First-principles data

[B1WC] Cd₆S₅Se (space group Pmm2, no. 25): computed smallest valence-to-conduction band gap at the same k-point = 1.745 eV
[N12] Sn5STe4 (space group Imm2), +1.5% biaxial strain in the (100) plane (remark: doubtful: the gap is so narrow that the bands may be crossed or inverted): computed smallest valence-to-conduction band gap at the same k-point = 0.244 eV
[WC] Cd₂BaP₂ (space group P3̄m1, no. 164), -3% biaxial strain in the (11-20) plane: computed smallest valence-to-conduction band gap at the same k-point = 0.675 eV; vs experimental value: unstrained Cd2BaP2 (P-3m1): band gap 1.46 eV (powder, photoluminescence)
[HSE06] Mo₃WS₆Te₂ (space group P3m1, no. 156), -1.2% biaxial strain in the (0001) plane: computed smallest valence-to-conduction band gap at the same k-point = 1.867 eV
[HSE06] WN2 (space group P-6m2): computed smallest valence-to-conduction band gap at the same k-point = 1.996 eV
[r2SCAN] HgMgTeSe (space group Cm, no. 8): computed smallest valence-to-conduction band gap at the same k-point = 0.940 eV
[HSE06] SnAg₂F₆ (space group P3̄1m, no. 162): computed smallest valence-to-conduction band gap at the same k-point = 3.434 eV
[PBEsol0] NbTlNa₂O₄ (space group I4̄2m, no. 121), -3% biaxial strain in the (001) plane: computed smallest valence-to-conduction band gap at the same k-point = 5.237 eV
[r2SCAN0] Li₂MgSiTe₄ (space group I4̄2m, no. 121), +2% uniaxial strain along [100], other dimensions held: computed smallest valence-to-conduction band gap at the same k-point = 3.102 eV
[LDA] vacancy-ordered double perovskite Cs2SnBr6 (space group Fm-3m): computed smallest valence-to-conduction band gap at the same k-point = 1.261 eV
[HSE06] Al₃CuP₂Se₂ (space group P4̄m2, no. 115), +1% biaxial strain in the (001) plane: computed smallest valence-to-conduction band gap at the same k-point = 1.921 eV
[HSE06] Sc₂MgSiSe₆ (space group R3̄, no. 148): computed smallest valence-to-conduction band gap at the same k-point = 1.359 eV